hexagonal ordered Rb2K0.5Na0.5Bi (P-6m2); r2SCAN+rVV10 shifted to the HSE06 gap; refractive index at 589 nm (across c) 3.33; refractive index at 589 nm (along c) 3.02
X2-erbium monosilicate; DFT-r2SCAN; elastic constant (C46) 15.0 GPa
mullite-type Bi2Fe4O9; vdW-DF2; volume 14.7 Å³/atom [experimental value: volume 13.43 Å³/atom (diffraction)]
trigonal MnSnWO6 (P-31c); r2SCAN+U; mean Bader basin volume (Mn) 10.6 Å³; mean Bader basin volume (Sn) 9.9 Å³; mean Bader basin volume (W) 8.5 Å³; mean Bader basin volume (O) 13.3 Å³
rhombohedral VPt2Al4 (R-3m); mBEEF (remark: not the ground state); calculated band gap 0.00 eV
monoclinic ordered In0.8Al0.2Sb0.6P0.4 (Cm), ε_biax = +0.5% in the (001) plane; DFT-HSE06; calculated smallest direct gap 0.719 eV
orthorhombic TaNi4B2 (Cmmm); DFT-r2SCAN; elastic constant (C11) 371 GPa; elastic constant (C12) 194 GPa; elastic constant (C13) 226 GPa; elastic constant (C22) 443 GPa; elastic constant (C23) 197 GPa; elastic constant (C33) 368 GPa
monoclinic Na2Re3S6 (C2/c); DFT-r2SCAN; electron density of states mass 2.5 m_e; effective density of conduction states at 300 K 1e+20 per cm³; distance to the next conduction band 0.03 eV; hole mass 2.4 m_e; hole density of states mass 2.2 m_e; effective density of valence states at 300 K 8.1e+19 per cm³
orthorhombic ZnSnP14 (Pnma), germanium incorporated on the phosphorus sublattice, Wyckoff position 8d at (0.02, 0.58, 0.85), chemical potential limit that minimizes the defect formation energy; r2SCAN with HSE06 band edges (remark: further charges may be stable); formation energy with Fermi level at valence band top (charge 0) 1.08 eV; formation energy with Fermi level at valence band top (charge -1) 1.64 eV
orthorhombic potassium cyanide (Pmmn), structure from r2SCAN relaxation; RPA; formation energy -0.44 eV/atom [experimental value: KCN (Fm-3m): formation enthalpy -0.3887 eV/atom (298 K)]
orthorhombic PdPt5Ge3 (Amm2); DFT-PBEsol; calculated band gap 0.00 eV
monoclinic Co2GaAs (P21); DFT-r2SCAN; formation energy -0.04 eV/atom
CrP2O7 (P21/c); r2SCAN+U; hole mass (at 5° from the normal to the bc plane) 6.1 m_e; hole mass (at 5° from c) 6.7 m_e; hole mass (along b) 10 m_e
MnCrS4 (P2/m); r2SCAN+rVV10; nearest neighbours (Mn–S) 2.34 Å; nearest neighbours (Cr–S) 2.36 Å
tetragonal Al11S16 (P-4m2); DFT-r2SCAN; shear modulus 38.0 GPa; Young's modulus 99.1 GPa; Poisson ratio 0.30; density 2.72 g/cm³; hydrostatic bulk modulus 83.5 GPa; universal anisotropy index 1.1
Mg2RuH4 (Cmcm); DFT-r2SCAN (remark: without LO-TO splitting); highest zone-center phonon 1905 cm-1
hexagonal Sc4AlC2S (P-6m2); DFT-r2SCAN; colour CIELAB (L*) 69; colour CIELAB (a*) 0.00; colour CIELAB (b*) 5; colour CIELAB (C*) 5
orthorhombic InGaAlSb3 (Imm2), T = 300 K; r2SCAN+rVV10; lattice thermal conductivity 14 W/(m K); isotopically pure lattice thermal conductivity 15 W/(m K); lattice thermal conductivity in 100 nm grains 5.6 W/(m K); lattice thermal diffusivity 11 mm²/s; isochoric heat capacity 1.28 MJ/(m³ K); heat capacity weighted anharmonic linewidth percent of frequency 0.57
ZrCu7In5 (Imm2); DFT-r2SCAN; width of hyperbolic range 0.00 eV; mean interband ε2 from 800 to 2500 nm 47
La3NbO7 (Cmcm); DFT-r2SCAN; density 6.27 g/cm³; energy above competing phases -33 meV/atom; cohesive energy 7.04 eV/atom
YCrTeO6 (P-31c); DFT-HSE06; formation energy -2.23 eV/atom
rhombohedral MgCdZn4S6 (R3); BLYP+D3(BJ); calculated widest gap near the Fermi level 2.292 eV; calculated gap between filled and empty levels 2.292 eV
BaSb2 (P21/m), (310) surface; r2SCAN+rVV10; work function 3.68 eV
trigonal Li2AuVO2 (P-3m1); DFT-r2SCAN; field gradient Vzz (V) -3.60 ×10²¹ V/m²; field gradient's asymmetry (V) 0.62; quadrupole coupling size (V) 4.52 MHz; highest NQR line (V) 0.931 MHz
In2Ga5P7 (R3m), +3% uniaxial strain along [0001]; DFT-HSE06; calculated smallest direct gap 1.548 eV
trigonal sodium hexafluorotitanate (P321); DFT-r2SCAN (remark: signs depend on the cell's orientation); ions' part of the Pockels coefficient (r41) 0.23 pm/V; ions' part of the Pockels coefficient (r11) 0.08 pm/V
monoclinic K2CdZn2O4 (C2/m); DFT-r2SCAN; mean Bader charge (K) 0.84 e; mean Bader charge (Cd) 1.16 e; mean Bader charge (Zn) 1.18 e; mean Bader charge (O) -1.30 e
LaSi contact on AlSb (001); DFT-r2SCAN; interface energy -0.341 J/m²
tetragonal LaIr3P (I4mm); DFT-r2SCAN; bulk modulus 207 GPa
Ag3VSe3S (R3m), (02-21) surface, ending in 3 Ag over Se; r2SCAN+rVV10; work function 5.90 eV
SrZrO3 (Pnma), Al on Zr's site; r2SCAN with HSE06 band edges (remark: further charges may be stable); zero phonon line (electron capture at charge 0) 4.18 eV; relaxation energy (electron capture at charge 0) 1.21 eV; mean phonon energy (electron capture at charge 0) 54 meV; lower bound on the Huang Rhys factor (electron capture at charge 0) 22.3; classical barrier to nonradiative capture (electron capture at charge 0) 1.81 eV; emission peak if radiative (electron capture at charge 0) 2.96 eV
orthorhombic Tl3IBr4 (Pmmn); r2SCAN+rVV10; electrons per atom (filled shells, Tl 6s) 2.0; band centre from the valence band top (filled shells, Tl 6s) -3.88 eV; electrons per atom (filled shells, Tl 6p) 0.8; electrons per atom (filled shells, I 5p) 4.8; band centre from the valence band top (filled shells, I 5p) -2.36 eV; electrons per atom (filled shells, Br 4p) 5.3